DFT results

lithium arsenide (Li3As) (Fm-3m, #225) was studied in rSCAN, where its volume per atom equals 14.4 Å3/atom. Experiment gives Li3As (P63/mmc) a volume of 16.27 Å³/atom (diffraction).
Within r²SCAN+rVV10, La3TlO (lanthanum thallium oxide) (Pm-3m, #221) is found to have a volume per atom of 25.9 Å3/atom.
scandium oxyfluoride (ScOF) (Imma, #74) was studied in DFT-r2SCAN, where its volume per atom equals 14.0 Å3/atom. Experimentally, ScOF (P21/c) has a volume of 11.46 Å³/atom (diffraction).
Within DFT-r2SCAN, scheelite hafnium germanate is found to have a volume per atom of 10.3 Å3/atom. As measured, it has a volume of 10.34 Å³/atom (diffraction).
intermetallic CsSn5 (P6/mmm, #191) was studied in r²SCAN+rVV10, where its volume per atom equals 33.0 Å3/atom.
B1 F5 Mn1 (P-1, #2) was studied in r²SCAN+U, where its volume per atom equals 12.4 Å3/atom.
Within DFT-r2SCAN, Li2CoO2 (lithium cobalt oxide) (Immm, #71) is found to have a volume per atom of 9.9 Å3/atom.
Within DFT-r2SCAN, CsSiBr3 (R3m) is found to have a volume per atom of 36.4 Å3/atom.
Sr2LuTaO6 (strontium lutetium tantalum oxide) (I4/m, #87) was studied in DFT-r2SCAN, where its volume per atom equals 13.8 Å3/atom.
TiMo (Pm-3m) was studied in DFT-r2SCAN, where its volume per atom equals 15.7 Å3/atom.
Within DFT-PBEsol, LiGeBO4 (I-4) is found to have a volume per atom of 10.0 Å3/atom. Experimentally, it has a volume of 9.99 Å³/atom (diffraction).
AlNH2 (P3m1) was studied in r²SCAN+rVV10, where its volume per atom equals 9.6 Å3/atom.
Within DFT-r2SCAN, Na4Ti3O8 (F222) is found to have a volume per atom of 11.0 Å3/atom.
Ge1 In1 P1 (P3m1, #156) was studied in DFT-r2SCAN, where its volume per atom equals 24.8 Å3/atom.
O1 S1 Ti1 (P213, #198) was studied in DFT-PBEsol, where its volume per atom equals 12.9 Å3/atom.
Within DFT-r2SCAN, dibarium ferrite (Ba2Fe2O5) (Cm, #8) is found to have a volume per atom of 16.1 Å3/atom.